CrLiS2 (R-3m, no. 166) was studied in r2SCAN, where its net spin moment equals 0.00 Bohr magnetons per atom.
Within vdW-DF2, a 2D slab of r-BN (R3m, no. 160) (3 layers thick) is found to have an energy of cleavage of 0.45 J/m2.
Within PET-OMAD-S (machine-learned potential), rock-salt RbI (Fm-3m) (remark: without LO-TO splitting) is found to have a highest phonon wavenumber at q = 0 (without LO–TO splitting) of 69 cm-1. As measured, RbI (Fm-3m) has a highest zone-centre phonon of 76 cm⁻¹ (film, far-infrared transmission).
CaO5SV (P-1, no. 2) was studied in r2SCAN, where its maximum local magnetic moment equals 0.88 μB, its magnetic polarization J equals 0.00 T and its energy by which FM order is favored over the best competing order equals -1811.9 meV per magnetic atom.
K2Mn2V9O17 (P21/m) was studied in r2SCAN+U, where its formation energy per atom equals -2.40 eV/atom.
AlCu (R-3m, no. 166) was studied in PET-OMAD-S (machine-learned potential), where its second-order elastic constant C44 equals 45.45 GPa, its polycrystalline Poisson's ratio ν (Hill average) equals 0.300, its polycrystalline longitudinal sound velocity equals 5.843 km s⁻¹, its isotropic aggregate VS equals 3.124 km s⁻¹ and its Debye temperature from elastic constants equals 439.0 K.
Ca2CrN3 (P-1) was studied in r2SCAN+rVV10, where its theoretical Eg^dir equals 1.07 eV.
boron-doped silicon grown at 1150 °C with a dopant concentration of 10^18.6 cm⁻³ was studied in HSE (25% exact exchange in Si, 33% in Ge) defect energies in mass action, where its log₁₀(p/cm⁻³) equals 18.60, its log10 dopant solubility [cm^-3] equals 19.59 and its chemical-potential supersaturation equals -0.374 eV.